{"compound": "Sr2CuO3 (distrontium cuprate)", "space_group": "Immm", "system": "double counting: following, bands: pbesol, kelvin: 600", "lab value": "Sr2CuO3 (single-chain cuprate, Immm): band gap 1.5 eV", "method": "PBEsol+DMFT at 600 K with no U on the anions, paramagnetic", "paramagnet's gap by DMFT [eV]": 0.0, "mass enhancement by DMFT": 1.02, "electronic heat capacity coefficient γ by DMFT, per formula unit [mJ/(mol K²)]": 1.7, "paramagnet's largest lasting local moment along one axis by DMFT [μB]": 0.02, "largest instantaneous local moment along one axis by DMFT [μB]": 0.54}
{"compound": "thallium praseodymium neodymium telluride (Tl3Pr2NdTe6)", "space_group": "C2/m", "method": "r2SCAN+rVV10", "energy of formation [eV per atom]": -1.25}
{"compound": "RbTlO2", "space_group": "R-3m", "system": "holes", "method": "HSE06 with spin–orbit coupling", "highest power factor over relaxation time (300 K) [×10¹⁰ W/(m K² s)]": 45, "highest power factor over relaxation time (600 K) [×10¹⁰ W/(m K² s)]": 66, "highest power factor over relaxation time (900 K) [×10¹⁰ W/(m K² s)]": 70}
{"compound": "NiTi2O10P2", "space_group": "P21/c", "method": "r2SCAN+U and HSE06", "strongest infrared line [cm-1]": 658, "strongest infrared line's intensity [km/mol]": 3657, "total infrared intensity [km/mol]": 19385, "highest polar longitudinal frequency [cm-1]": 1220}
{"compound": "Au-Ga-Sn compound Au4GaSn", "space_group": "C2/m", "method": "DFT-r2SCAN", "width of hyperbolic range [eV]": 0.00, "mean interband ε2 from 800 to 2500 nm": 33}
{"compound": "NH4VO(PO4)·H2O", "space_group": "P21", "method": "r2SCAN+U+rVV10", "electron density of states mass [m_e]": 14, "effective density of conduction states at 300 K [per cm³]": 1.3e+21, "distance to the next conduction band of its spin [eV]": 0.00, "distance to the conduction bottom of the other spin [eV]": 0.73, "hole mass [m_e]": 32, "hole density of states mass [m_e]": 16}
{"compound": "RbAu(IO3)4", "space_group": "C2", "method": "DFT-r2SCAN", "elastic constant (C46) [GPa]": -1.4}
{"compound": "Y-Ir-Sn compound Y2Ir2Sn", "space_group": "Immm", "method": "DFT-r2SCAN", "calculated band gap with spin-orbit coupling [eV]": 0.00}
{"compound": "Mg2GeO4", "space_group": "Imma", "system": "+1% uniaxial strain along [001]", "lab value": "unstrained Mg2GeO4 (Fd-3m): volume 10.01 Å³/atom (diffraction)", "method": "GAM", "volume [Å³ per atom]": 10.7}
{"compound": "InGeTaS5", "space_group": "P-1", "method": "DFT-r2SCAN", "shear modulus [GPa]": 12.7, "Young's modulus [GPa]": 30.8, "Poisson ratio": 0.21, "density [g/cm³]": 4.45, "hydrostatic bulk modulus [GPa]": 13.6, "universal anisotropy index": 5.2}
{"compound": "monolayer SnSe2 stacked on monolayer MoSe2", "method": "r2SCAN+rVV10", "binding energy [meV/Å²]": 14.93, "spacing [Å]": 3.522, "interface dipole [eV]": 0.01}
{"compound": "Pd3IrTe6", "space_group": "Cm", "method": "MS-PBEl", "remark": "doubtful: it includes the strain energy of another functional's geometry", "energy of formation [eV per atom]": -0.29}
{"compound": "Sc4PTe2Se", "space_group": "P2/m", "method": "DFT-r2SCAN", "electrons per atom (filled shells, Te 5p)": 4.7, "band centre from the Fermi level (filled shells, Te 5p) [eV]": -3.96, "electrons per atom (filled shells, Se 4p)": 4.7, "band centre from the Fermi level (filled shells, Se 4p) [eV]": -5.17}
{"compound": "Ba-Ca-Pt compound BaCa3Pt", "space_group": "Pmn21", "method": "r2SCAN+rVV10", "unscreened plasma energy of free electrons [eV]": 1.78, "least unscreened plasma energy over polarisations [eV]": 1.56, "lowest plasmon [eV]": 6.87, "plasmonic quality −ε1/ε2 at 633 nm": 0.94, "sunlight absorbed by an opaque piece [%]": 39, "daylight through a 10 nm film [%]": 51}
{"compound": "CdZn6Se7", "space_group": "R3m", "method": "DFT-HSE06", "calculated band gap [eV]": 2.03}
{"compound": "cobalt aluminum silicide (Co4Al5Si)", "space_group": "C2/m", "method": "DFT-r2SCAN", "shear modulus [GPa]": 90.6, "Young's modulus [GPa]": 229, "Poisson ratio": 0.26, "density [g/cm³]": 5.09, "hydrostatic bulk modulus [GPa]": 161, "universal anisotropy index": 0.25}
{"compound": "Hf-Ti-Ga compound HfTi2Ga3", "space_group": "P-3m1", "method": "DFT-PBEsol", "lowest optical phonon at the zone centre (negative if imaginary) [cm⁻¹]": 93.96}
{"compound": "V-Fe compound VFe2", "space_group": "Immm", "method": "WC", "remark": "doubtful", "net moment [μB per atom]": 1.09}
{"compound": "francium sodium lead fluoride (FrNaPbF6)", "space_group": "P312", "method": "r2SCAN shifted to the HSE06 gap with spin–orbit coupling", "refractive index at long wavelengths": 1.45, "electronic permittivity": 2.10, "refractive index at 589 nm": 1.46, "birefringence at long wavelengths": 0.001, "birefringence at 589 nm": 0.000, "Abbe number": 46}
{"compound": "indium tin telluride (In2SnTe)", "space_group": "I-42d", "method": "Boltzmann equation in r2SCAN+rVV10", "share of the lattice thermal conductivity that is tunnelling between modes at 300 K by the Boltzmann equation in r2SCAN [%]": 2.47, "ratio of the lattice thermal conductivity in r2SCAN with dispersion forces at 300 K in the best direction to that in the worst": 1.13, "lattice thermal conductivity in r2SCAN with dispersion forces at 300 K in the worst direction [W/(m K)]": 3.66, "mean width of the phonons, as a share of their frequency, in r2SCAN with dispersion forces at 300 K [%]": 2.0, "mean lattice thermal conductivity at 300 K by the Boltzmann equation in r2SCAN [W/(m K)]": 3.97}
{"compound": "LiNaSO4", "space_group": "I-4", "lab value": "LiNaSO4 (P31c): volume 11.83 Å³/atom (296 K, diffraction)", "method": "MACE-MPA-0 (machine-learned potential)", "volume [Å³ per atom]": 14.2}
{"compound": "K2Ba(SO4)2", "space_group": "R-3m", "method": "DFT-r2SCAN", "mean Bader charge (K) [e]": 0.89, "mean Bader charge (Ba) [e]": 1.70, "mean Bader charge (S) [e]": 4.06, "mean Bader charge (O) [e]": -1.45}
{"compound": "monoclinic MoO2(010)/Bi2Se3(0001)", "method": "r2SCAN+rVV10", "remark": "this method failed a lab check: work of separation", "work of separation [J/m²]": 0.22}
{"compound": "Ca-Pd-Pt compound Ca3Pd2Pt7", "space_group": "R-3m", "method": "DFT-r2SCAN", "field gradient Vzz (Pd) [×10²¹ V/m²]": -5.86, "field gradient's asymmetry (Pd)": 0.00, "quadrupole coupling size (Pd) [MHz]": 93.5, "highest NQR line (Pd) [MHz]": 28.0}
{"compound": "ScMo5", "space_group": "Cmmm", "method": "DFT-r2SCAN", "lattice constant a [Å]": 4.460, "lattice constant b [Å]": 9.673, "lattice constant c [Å]": 4.507}
{"compound": "bismuth neptunium nitride (BiNpN)", "space_group": "P4/nmm", "method": "DFT-r2SCAN", "magnetisation [T]": 0.60, "spin polarisation at Fermi level [%]": 74}
{"compound": "Bi2WO6 (bismuth tungstate)", "space_group": "Aea2", "system": "electrons", "method": "HSE06 with spin–orbit coupling", "Seebeck coefficient at 600 K (doping 1e+18 per cm³) [μV/K]": -626, "Seebeck coefficient at 600 K (doping 1e+19 per cm³) [μV/K]": -428, "Seebeck coefficient at 600 K (doping 1e+20 per cm³) [μV/K]": -234, "Seebeck coefficient at 600 K (doping 1e+21 per cm³) [μV/K]": -66}
{"compound": "Al2Se2BrCl", "space_group": "Cm", "method": "r2SCAN+rVV10", "quadrupole coupling size (Cl) [MHz]": 26.0, "highest NQR line (Cl) [MHz]": 13.0}
{"compound": "cesium magnesium nickel bromide (Cs2MgNiBr6)", "space_group": "R-3m", "method": "r2SCAN+U+rVV10", "field gradient Vzz (Mg) [×10²¹ V/m²]": -0.032, "field gradient's asymmetry (Mg)": 0.20, "quadrupole coupling size (Mg) [MHz]": 0.152, "highest NQR line (Mg) [MHz]": 0.045}
{"compound": "Ca4MgAu", "space_group": "C2/c", "method": "DFT-r2SCAN", "states at Fermi level with spin-orbit coupling [per eV per atom]": 0.84}
{"compound": "Ag10Pb3S2F4", "space_group": "I4/mmm", "method": "DFT-r2SCAN", "volume [Å³ per atom]": 18.1}
{"compound": "ZnAl2O4 spinel", "space_group": "Fd-3m", "system": "+0.5% uniaxial strain along [110]", "method": "DFT-r2SCAN", "energy relative to the unstrained cell [meV/atom]": 0.199, "uniaxial stress, positive in tension [GPa]": 1.519}